Calculations on monoclinic GaTl₂F₈ [#12] with r2SCAN yield a N_6s(EF) of Tl in states/(eV·Tl atom) of 0.32, a N_6p(EF) of Tl in states/(eV·Tl atom) of 0.024, a N_4s(EF) of Ga in states/(eV·Ga atom) of 0.008, a N_4p(EF) of Ga in states/(eV·Ga atom) of 0.022 and a N_2p(EF) of F in states/(eV·F atom) of 0.046.
Calculations on Fe2P-type dipalladium silicide with r2SCAN yield a free-carrier plasma energy without interband screening of 4.51 eV, a lowest of the three principal unscreened plasma energies of 4.22 eV, a ħω of the lowest plasmon of 16.40 eV, a solar absorptance of an opaque sample of 46 %, a VLT (10 nm film) of 21 % and a width of the photon-energy range with hyperbolic dispersion of 0.00 eV. Measurements on it find a plasma energy of 2.8 eV (Drude fit to optical constants).
Calculations on a S vacancy in orthorhombic CdHgS₂ [#31] (Wyckoff position 2a (0, 0.08, 0.62)) with DD-RSH-CAM (remark: further charges may be stable) yield a (2+/0) charge transition level above the VBM of 1.14 eV and a (2+/0) charge transition level below the CBM of 0.46 eV.
With HSE06 + SOC, we obtain for tetragonal Ag₆SiO₈S [#141] an undoped Seebeck coefficient at 600 K of -317 μV/K and an undoped Seebeck coefficient at 900 K of -274 μV/K.
With r²SCAN shifted to the HSE06 gap, we obtain for SnO(SO4) [C2/c] an energy at which direct absorption first reaches 1 per micrometre of 5.40 eV, a theoretical energy difference ΔE (absorption onset minus band gap) of 0.46 eV, an energy at which direct absorption first reaches 10 per micrometre of 6.31 eV, an optical absorption coefficient for vertical transitions at a wavelength of 589 nm of 0.00 per μm and a theoretical maximum power conversion efficiency of a 0.5 μm thick solar cell from direct absorption of 0.0 %.
Calculations on the (110) surface of monoclinic Li₄SeO₅ [#15] (outermost layer Li, subsurface O) with r2SCAN yield a surface energy σ of 0.90 J m⁻².
Calculations on monoclinic SnSi₄C₅ [#8] with GFN1-xTB (tight binding) yield a lowest optical phonon frequency at Γ (imaginary shown as negative) of 135.4 1/cm.
With r²SCAN+rVV10, we obtain for hexagonal manganese monotelluride (at 300 kelvin) a wavenumber below which modes carry 50% of the heat in a polycrystal with 100 nm grains of 71 1/cm and a wavenumber below which modes carry 90% of the heat in a polycrystal with 100 nm grains of 127 1/cm.
With r2SCAN, we obtain for orthorhombic Al₂Zn₂Ti₃ [#65] a mean atoms-in-molecules (AIM) basin volume for Ti of 12.6 Å^3, a mean atoms-in-molecules (AIM) basin volume for Zn of 17.4 Å^3 and a mean atoms-in-molecules (AIM) basin volume for Al of 18.2 Å^3.
With LDA, we obtain for tetragonal CdZnMg₂Li₄As₄ [#121] a V/N of 18.3 Å^3/atom.
With r²SCAN+rVV10, we obtain for Cu(001) on Sr2TiO4(001) (K2NiF4 structure) an interfacial distance of 2.42 Å.
With r²SCAN+rVV10, we obtain for rhombohedral NdRbSeS [#160] (remark: 4f levels left out) an energy above the convex hull of 4 meV atom⁻¹ and a density ρ of 4.63 g cm⁻³.
With r2SCAN, we obtain for NiRhSn4 [P4/mmm] an ε″ (interband, 3 eV) of 13 and an ε″ (interband, 5 eV) of 12.
With r2SCAN, we obtain for a self-trapped electron polaron in monoclinic CdCu₂SiSeS₃ [#8] (remark: no self-trapped carrier was found) a trapping energy of 0.00 eV.
With r2SCAN, we obtain for arsenopyrite-type RuAsS a n(Ru 4d) per atom summed over filled states of 7.2, a barycentre of the filled part of the Ru 4d band referenced to the valence band edge Ev of -2.40 eV, a n(As 4s) per atom summed over filled states of 1.7, a barycentre of the filled part of the As 4s band referenced to the valence band edge Ev of -10.56 eV, a n(As 4p) per atom summed over filled states of 3.2 and a barycentre of the filled part of the As 4p band referenced to the valence band edge Ev of -3.20 eV.
Calculations on orthorhombic Bi₂FrF₇ [#65] with r2SCAN yield an effective electron mass in the c direction of 0.22 m_e, an electron mass parallel to the b-axis of 9.0 m_e and an effective electron mass in the a direction of 14 m_e.
With r2SCAN, we obtain for monoclinic HfLaF₇ [#4] a binding energy per atom relative to free atoms (SOC included) of 6.02 eV/atom.
With r²SCAN+rVV10, we obtain for glassy Y₀.₇₉Al₀.₂₁O₁.₃₄₈N₀.₁₀₁ (remark: a learned potential made the glass; this method failed its lab check; its conductivities tend to be low) a harmonic (Allen-Feldman) thermal conductivity at 600 K of 1.02 W/m·K.
Calculations on Ca3Nb4O12F2 [R-3m] with r2SCAN yield an ab-plane hole mass of 1.6 m_e.
Calculations on Hg4SiGe3Te4 [P3m1] with v2-sregTM (remark: doubtful) yield a DOS within ~0.4 eV of EF of 0.180 states/eV per atom.
Calculations on monoclinic In₃GaAs₄ [#10] with HSEsol yield a V/N of 21.6 Å^3/atom.
Calculations on orthorhombic AlZr₂ [#63] with r2SCAN yield an average Zr Bader charge of 0.53 e and an average Al Bader charge of -1.07 e.
Calculations on monoclinic RuOF [#14] with r2SCAN yield an ε″ (interband, 0.5 eV) of 46, an ε″ (interband, 0.75 eV) of 21, an ε″ (interband, 1 eV) of 14, an ε″ (interband, 1.25 eV) of 13, an ε″ (interband, 1.5 eV) of 9.5 and an ε″ (interband, 2 eV) of 7.5.
Calculations on tetragonal ZrBa₂Te₂S₂ [#139] (at 300 kelvin) with r²SCAN+rVV10 yield a κL along a in a single 100 nm grain of 3.1 W/m·K, a phonon thermal conductivity in the b direction inside one 100 nm grain of 3.1 W/m·K and a κL ∥ c (within one 100 nm grain) of 0.90 W/m·K.